Computed values

DFT-r2SCAN gives BaYMg4 intermetallic (F-43m) a smallest magnesium–magnesium separation d_min of 3.12 Å, a nearest-neighbour Y–Mg distance of 3.69 Å and a nearest-neighbour Ba–Mg distance of 3.70 Å.
DFT-r2SCAN predicts that K2B12F12·2H2O (P21/c) has an E_f of -1.83 eV/atom.
optB88-vdW predicts that barium silicide (BaSi2) (P63mc) has a volume of 26.7 Å^3/atom. In experiments on BaSi2 (P-3m1), the volume is 25.20 Å³/atom (diffraction).
DFT-r2SCAN predicts that Er3Ru2Ge3 (Cmcm) has an electron occupation of the 4p subshell per germanium atom of 2.9 and an occupied Ge 4p band centre relative to EF of -3.03 eV.
DFT-r2SCAN predicts that lanthanum tantalum oxide (LaTa3O9) (C2/m) has a bulk-to-shear modulus ratio of 2.38, a P-wave velocity VP of 6.78 km s⁻¹, a transverse sound velocity of 3.52 km s⁻¹, an average sound velocity of 3.94 km s⁻¹, a Debye temperature of 486 K and a glass limit of κ_lat of 1.3 W/mK.
r2SCAN+D3(BJ) predicts that HfPt2Se3Te3 (P3m1) has a lowest zone-centre optic mode frequency (negative when imaginary) of 21.71 cm⁻¹.
DFT-r2SCAN gives strontium oxide (SrO) (Pa-3) an E_f of -2.69 eV/atom. In the lab, SrO (NaCl type, Fm-3m) shows a formation enthalpy of -592 kJ/mol (298 K).
HSE06+SOC gives BaAu2SiSe3S (P1) an intrinsic Seebeck coefficient at 900 K with DOS scattering of -412 μV/K.